Simulation summary

F6InKSi (#149) / r²SCAN / volume per atom 17 Å³/atom
Al2CoHf2Ir2Ni (#115) / r²SCAN / volume per atom 15 Å³/atom
Hf2O8TiW (#21) / r²SCAN / volume per atom 13 Å³/atom
Fe21Ga9O40 (#5) / r2SCAN+U / volume per atom 11 Å³/atom
Sc3HfCo4 (Pmmm), -1.5% biaxial strain in the (001) plane / MACE-MPA-0 (machine-learned potential) / volume per atom 15 Å³/atom
Hf2CS MAX phase (P63/mmc) / r²SCAN / volume per atom 15 Å³/atom
Al3Ge3Y (#186) / r²SCAN / volume per atom 22 Å³/atom
Cu3HgI3 (#12) / r2SCAN+rVV10 / volume per atom 30 Å³/atom
LaNi2Si2Ta (#194) / r²SCAN / volume per atom 17 Å³/atom
Al2CaMg2Se6 (#1) / WC / volume per atom 28 Å³/atom
Pd3Cu (P63/mmc) / r²SCAN / volume per atom 14 Å³/atom
I3KO13V2 (#46) / r2SCAN+rVV10 / volume per atom 15 Å³/atom; vs experiment: volume 15.30 Å³/atom (293 K, diffraction)
Ca2Rh2Sn3Zn (#8) / r²SCAN / volume per atom 21 Å³/atom
AuGeBi (C2) / r2SCAN+rVV10 / volume per atom 26 Å³/atom
Br2SSr2 (#164) / r2SCAN+rVV10 / volume per atom 32 Å³/atom
As4MgO8 (#2) / HSE06 (remark: doubtful: it relaxed to a cell whose proportions differ from the given one's by over 8%) / volume per atom 16 Å³/atom
BaIn2Sr2 (#127) / r²SCAN / volume per atom 40 Å³/atom
Zr2AgCu (P4/mmm) / PBEsol / volume per atom 18 Å³/atom
BaO11V6 (#194) / PBE+U / volume per atom 11 Å³/atom
MoO6RhSr2 (#148) / CHGNet 0.3.0 (machine-learned potential) / volume per atom 13 Å³/atom
Be3Hg2S8Zn3 (#156) / HSE06 / volume per atom 19 Å³/atom
Cu15Zn20FeS36 (P3m1) / r²SCAN / volume per atom 19 Å³/atom
BaSrBiZnO6 (F-43m) / r²SCAN / volume per atom 14 Å³/atom
Cu2CoSnS4 (I-42m) / HSE06+D3 (remark: D3 may have made this false) / volume per atom 19 Å³/atom; vs experiment: volume 19.63 Å³/atom (diffraction)
Cs2Mg2Po3 (#12) / r2SCAN+rVV10 / volume per atom 43 Å³/atom
C8H7SbTe2 (P21) / r2SCAN+D3(BJ) / volume per atom 14 Å³/atom
TaZn3 (#221) / revTPSS / volume per atom 14 Å³/atom
AlCa2ClO3 (#129) / r2SCAN+rVV10 / volume per atom 13 Å³/atom
Ba2S6ThTi (#12) / r2SCAN+rVV10 / volume per atom 26 Å³/atom
Ca3Se4Sn (#65) / r²SCAN / volume per atom 27 Å³/atom
CuInY (#194) / PBEsol / volume per atom 21 Å³/atom
TiNi2 (Immm) / PBEsol / volume per atom 12 Å³/atom